{"formula": "PtS", "sg": "P42/mmc", "xc": "MACE-MPA-0 (a learned potential that was trained on PBE), at its own relaxed structure and not DFT's", "formation energy [eV per atom]": -0.42, "measured": "formation enthalpy = -81.6 kJ/mol (cooperite)"}
{"formula": "Ce3ZnAlS7", "sg": "P63", "xc": "r2SCAN meta-GGA", "elastic constant (C11) [GPa]": 112, "elastic constant (C12) [GPa]": 33.8, "elastic constant (C13) [GPa]": 45.5, "elastic constant (C33) [GPa]": 59.0, "elastic constant (C44) [GPa]": 33.2}
{"formula": "TmPd2Si2", "sg": "I4/mmm", "case": "(101) surface, ending in half a plane of Tm over Pd", "xc": "r2SCAN meta-GGA", "work function [eV]": 3.61}
{"formula": "β-Si3N4", "sg": "P63/m", "case": "P on Si's site next to interstitial H", "xc": "PBE0", "remark": "some electrons of P_Si–H_i(-4) may be the host's own; P_Si–H_i(-4) may not be converged", "transition level above valence band (-2/-4) [eV]": 5.72}
{"formula": "Sn4Ni", "sg": "Fddd", "xc": "r2SCAN meta-GGA", "mean Bader basin volume (Ni) [Å³]": 15.0, "mean Bader basin volume (Sn) [Å³]": 25.8}
{"formula": "CuLuSrSeS2", "sg": "Cmcm", "xc": "r2SCAN meta-GGA", "hole mass (along a) [m_e]": 0.48, "hole mass (along c) [m_e]": 1.0, "hole mass (along b) [m_e]": 4.8}
{"formula": "film of Pm-3m SmRh(110) on Pm-3m TmMg(100)", "xc": "r2SCAN+rVV10", "work of separation [J/m²]": 2.70, "shortest distance across [Å]": 2.65, "contact potential [eV]": 0.389}
{"formula": "dolomite (CaMgC2O6)", "xc": "r2SCAN meta-GGA", "quadrupole coupling size (Mg) [MHz]": 0.910, "highest NQR line (Mg) [MHz]": 0.273, "field gradient Vzz (C) [×10²¹ V/m²]": 3.16, "field gradient's asymmetry (C)": 0.00, "field gradient Vzz (O) [×10²¹ V/m²]": 12.3, "field gradient's asymmetry (O)": 0.93, "measured": "quadrupole coupling = 0.9 MHz (for Mg, for ²⁵Mg, by magic-angle-spinning NMR)"}
{"formula": "ZrCuGe2", "sg": "P4/nmm", "xc": "r2SCAN meta-GGA", "mean on site force constant (Zr) [N/m]": 163, "mean on site force constant (Cu) [N/m]": 102, "mean on site force constant (Ge) [N/m]": 130}
{"formula": "PtPdCuSe4", "sg": "Imma", "xc": "r2SCAN meta-GGA", "plasma frequency [eV]": 2.76, "rms Fermi velocity [×10⁵ m/s]": 3.49, "resistivity times mean free path [×10⁻¹⁶ Ω m²]": 24.4, "lowest plasma frequency [eV]": 2.67, "highest plasma frequency [eV]": 2.86, "resistivity times mean free path along best axis [×10⁻¹⁶ Ω m²]": 23.1}
{"formula": "Ir2U", "sg": "Fd-3m", "xc": "r2SCAN meta-GGA", "sizes of spin moments (with spin-orbit coupling, U) [μB]": 1.70, "sizes of spin moments (with spin-orbit coupling, Ir) [μB]": 0.14, "net spin moment (with spin-orbit coupling) [μB per formula unit]": 1.66}
{"formula": "Sn3In2Mg2", "sg": "Cmmm", "xc": "r2SCAN meta-GGA", "colour CIELAB (L*)": 94, "colour CIELAB (a*)": 0.00, "colour CIELAB (b*)": 0.00, "colour CIELAB (C*)": 1}
{"formula": "Ba8Bi4O17", "sg": "P1", "xc": "r2SCAN shifted to the HSE06 gap", "calculated onset above band gap [eV]": 0.79, "onset of direct absorption at 10 per μm [eV]": 2.54, "direct absorption at 589 nm [per μm]": 0.00, "efficiency of an ideal solar cell 0.5 μm thick by direct absorption [%]": 9.1}
{"formula": "In5NiTi", "sg": "P4/mmm", "xc": "r2SCAN meta-GGA", "density of states within about 0.2 eV of the Fermi level [states/eV per atom]": 0.559}
{"formula": "ZnGeP2O8", "sg": "C2/m", "case": "temp. 300 K", "xc": "r2SCAN meta-GGA", "median speed (heat carriers) [km/s]": 3.4}
{"formula": "Pt4BaAs6 (110) surface", "sg": "C2/c", "case": "top layer half a plane of Pt, then Pt", "xc": "r2SCAN meta-GGA", "tensile surface stress averaged over directions [N/m]": 1.0}
{"formula": "film of crystalline RhTa on a-Al2O3", "xc": "r2SCAN meta-GGA", "remark": "a learned potential made the glass", "work function of the parted electrode [eV]": 4.426, "unrelaxed work of separation [J/m²]": 2.865}
{"formula": "TaInO4", "sg": "Cmmm", "xc": "r2SCAN meta-GGA", "mean electron effective mass [electron masses]": 0.80}
{"formula": "CaLi2Na2P2", "sg": "R-3m", "case": "same cell size and shape as Na2Li2SrP2", "xc": "r2SCAN meta-GGA", "lowest optical phonon at the zone centre (negative if imaginary) [cm⁻¹]": 121.4, "mean electronic relative permittivity": 6.638, "long-wavelength refractive index (mean over directions)": 2.576}
{"formula": "Zn4RhTi5", "sg": "P4/mmm", "xc": "r2SCAN meta-GGA", "elastic constant (C11) [GPa]": 151, "elastic constant (C12) [GPa]": 131, "elastic constant (C13) [GPa]": 120, "elastic constant (C33) [GPa]": 149, "elastic constant (C44) [GPa]": 81.7, "elastic constant (C66) [GPa]": 97.4}
{"formula": "chalcopyrite MgSiAs2", "xc": "r2SCAN meta-GGA", "mean longitudinal polar phonon [meV]": 44}
{"formula": "Sn6Ru4Sc", "sg": "I-42m", "xc": "r2SCAN meta-GGA", "states at the Fermi level per eV per atom of its element (Sc 3d)": 0.81, "states at the Fermi level per eV per atom of its element (Ru 4d)": 0.92, "states at the Fermi level per eV per atom of its element (Sn 5s)": 0.032, "states at the Fermi level per eV per atom of its element (Sn 5p)": 0.36}
{"formula": "TlHg2Sr3", "sg": "Cmmm", "xc": "r2SCAN meta-GGA", "density [g/cm³]": 7.51, "energy above competing phases [meV/atom]": -2, "cohesive energy [eV/atom]": 1.96, "states at Fermi level [per eV per atom]": 0.57}
{"formula": "VRh on top of N-terminated diamond(110)", "xc": "r2SCAN meta-GGA", "interface energy [J/m²]": 4.31}
{"formula": "Pt2SrBaTe2", "sg": "Imm2", "xc": "r2SCAN+rVV10", "formation energy [eV per atom]": -1.25}
{"formula": "TiZr2N", "sg": "Immm", "xc": "PBEsol+DMFT at 600 K with a fixed double counting", "magnetic ions' share of the states at the poorer edge of the gap by DMFT, taken as 0 if there is no gap or a wide band sets it [%]": 0.00}
{"formula": "GaFe8", "sg": "I4/mmm", "xc": "r2SCAN meta-GGA", "ratio of the second-greatest to the greatest of the three principal plasma energies": 0.91, "share of sunlight that a flat surface absorbs [%]": 37, "transmittance of daylight through a film 200 nm thick [%]": 0.00, "plasmonic quality −ε1/ε2 at 555 nm": 0.15, "reflectance at 555 nm [%]": 56, "contrast of the reflectance between polarisations at 555 nm [points]": 1}
{"formula": "Au3CuTi4", "sg": "P4mm", "xc": "r2SCAN meta-GGA", "field gradient Vzz (Cu) [×10²¹ V/m²]": -2.87, "field gradient's asymmetry (Cu)": 0.00, "quadrupole coupling size (Cu) [MHz]": 15.2, "highest NQR line (Cu) [MHz]": 7.62}
{"formula": "CaBa2C3N6", "sg": "C2/m", "xc": "DFT (PBEsol)", "mean electronic relative permittivity": 3.422, "long-wavelength refractive index (mean over directions)": 1.850}
{"formula": "ZrMg2BiO6", "sg": "R3", "xc": "r2SCAN and HSE06", "highest polar longitudinal frequency [cm-1]": 670}
{"formula": "TaNbSe4", "sg": "P-6m2", "xc": "r2SCAN+rVV10", "states at the Fermi level per eV per atom of its element (Ta 5d)": 0.83, "states at the Fermi level per eV per atom of its element (Nb 4d)": 0.56, "states at the Fermi level per eV per atom of its element (Se 4p)": 0.10}
{"formula": "Li2CdGeS4", "sg": "Pmn21", "xc": "r2SCAN meta-GGA", "nearest neighbours (Ge–S) [Å]": 2.22, "nearest neighbours (Li–S) [Å]": 2.39, "nearest neighbours (Cd–S) [Å]": 2.53}